Compound & Symmetry & System & experimental value & Method & Remark & Result \\
\hline
Ru3PtAl4 & Pmmm & - & - & OFR2 & - & calculated band gap 0.00 eV \\
Sr$_3$P$_6$O$_6$N$_8$ & P$\bar{3}$ & - & volume 12.08 Å³/atom (293 K, diffraction) & DFT-r2SCAN & - & average volume per atom 12.1 Å³/atom \\
gallium arsenide (GaAs) & - & electron carriers & - & PBEsol on HSE06 bands & - & multivalley density of states effective mass (300 K) 0.064 mₑ; band-edge effective density of states at T = 300 K 0.040 ×10¹⁹ per cm³; S (model, 1e18 cm⁻³, 300 K) -130 uV/K; calculated maximum power factor S²σ at T = 300 K 29 μW/(cm K²); ion-clamped dielectric constant 11.3; static relative permittivity 13.3 \\
ordered Mg$_{0.75}$Zn$_{0.25}$O & Cmmm & chlorine replacing oxygen (Cl$_\text{O}$), site 4h at 0.25 0 0.5, in the growth that favours it most & - & r2SCAN with HSE06 band edges & - & defect formation energy E^f for a mid-gap Fermi level 2.40 eV \\
Mg5Ag4 & I4/mmm & - & - & DFT-r2SCAN & - & Ag 4d partial density of states at the Fermi level per eV per Ag atom 0.022 \\
BaAlCr$_2$O$_8$ & P1 & - & - & DFT-HSE06 & - & calculated band gap 1.56 eV \\
BaZrSn$_2$O$_7$ & C2 & - & - & DFT-r2SCAN & - & effective mass of electrons 0.46 mₑ \\
SnRuSe & P2$_1$/c & - & - & DFT-r2SCAN & - & interband contribution to ε$_2$ at 3 eV 17; interband contribution to ε$_2$ at 5 eV 10 \\
orpiment (arsenic(III) sulfide) & P2$_1$/c & vacant sulfur site (Va$_\text{S}$), site 4e at 0.39 0.62 0.9 & - & r2SCAN+rVV10 with HSE06 band edges & further charges may be stable & emission linewidth at 300 K for electron capture by the +2 charge state 0.47 eV \\
C$_{13}$H$_{15}$F$_3$N$_2$OS & P2$_1$ & - & - & r2SCAN+rVV10 & - & formation energy relative to the convex hull 291 meV/atom; crystal binding energy relative to isolated atoms 4.66 eV/atom; mass density 1.42 g cm⁻³ \\
ordered Hf$_{0.5}$Zr$_{0.5}$O$_2$ & Pc & strontium replacing hafnium (Sr$_\text{Hf}$), an ordered alloy & - & DFT-HSE06 & - & metastable E(0/-) - E$_{VBM}$ 1.37 eV; metastable E$_{CBM}$ - E(0/-) 4.22 eV; metastable E(-/2-) - E$_{VBM}$ 1.01 eV; metastable E$_{CBM}$ - E(-/2-) 4.57 eV \\
BaLa$_2$InN & P4/mmm & - & - & PET-OMat-S (machine-learned potential) & - & K$_0$ 47 GPa \\
FrRbK2OCl2 & I4mm & - & - & PET-MAD-S 1.6 (machine-learned potential) & - & wavenumber of the lowest-lying optical phonon at the Brillouin zone centre (negative if imaginary) 36.14 cm⁻¹ \\
BaYGa$_3$O$_7$ & Cmm2 & - & - & DFT-r2SCAN & has imaginary modes; without LO-TO splitting & highest phonon wavenumber at q = 0 (without LO–TO splitting) 812 cm⁻¹ \\
C$_{12}$H$_{13}$N$_3$S & P$\bar{1}$ & - & - & r2SCAN+rVV10 & - & average volume per atom 9.4 Å³/atom \\
ordered Cd$_{0.6}$Zn$_{0.4}$Se$_{0.2}$Te$_{0.8}$ & R3m & - & - & DFT-HSE06 & - & calculated smallest direct gap 1.357 eV \\
ordered Sn$_{0.5}$Ge$_{0.5}$O$_2$ & I4$_1$md & - & - & r2SCAN+rVV10 & - & average volume per atom 10.6 Å³/atom \\
CrMnRh$_6$ & P4/mmm & - & - & DFT-r2SCAN & - & shortest Rh–Rh bond length 2.66 angstrom; shortest Cr–Rh distance 2.67 angstrom; shortest Mn–Rh distance 2.68 angstrom \\
Sr3Ca2Al5Sn & P-6m2 & 119Sn Mössbauer spectrum & - & DFT-r2SCAN & - & Sn IS vs. CaSnO$_3$ or SnO$_2$ 2.00 mm/s; quadrupolar splitting for Sn -0.13 mm/s; V$_{zz}$(Sn) 1.60 ×10²¹ V/m²; Sn quadrupolar asymmetry parameter η$_Q$ 0.00 \\
W$_3$VSe$_4$Te$_4$ & Pmm2 & - & - & rVV10 & - & K$_0$ 44 GPa \\
calcium telluride (CaTe) & P6$_3$/mmc & - & - & DFT-r2SCAN & - & elastic shear modulus 25 GPa; Young's modulus E 63 GPa \\
I4mm Pb$_2$ZrTiO$_6$(100) [perovskite (110)]/P4/nmm TmOI(001) interface & - & - & - & r2SCAN+rVV10 & - & shortest nearest-neighbour distance across the interface 3.26 angstrom \\
Bi$_2$NiO$_6$ & Pnnm & - & - & r2SCAN+U shifted to the HSE06 gap & - & n$_∞$ 2.86; ion-clamped dielectric constant 8.16; real part of the complex refractive index at 589 nm 2.74; long-wavelength refractive-index anisotropy 0.219; birefringence at 589 nm 0.254; optical absorption edge at 1 μm⁻¹ (direct transitions only) 0.87 eV \\
La$_4$N$_2$TeSe$_2$ & C2/m & - & - & r2SCAN+rVV10 & - & stiffness coefficient c$_{46}$ -1.7 GPa \\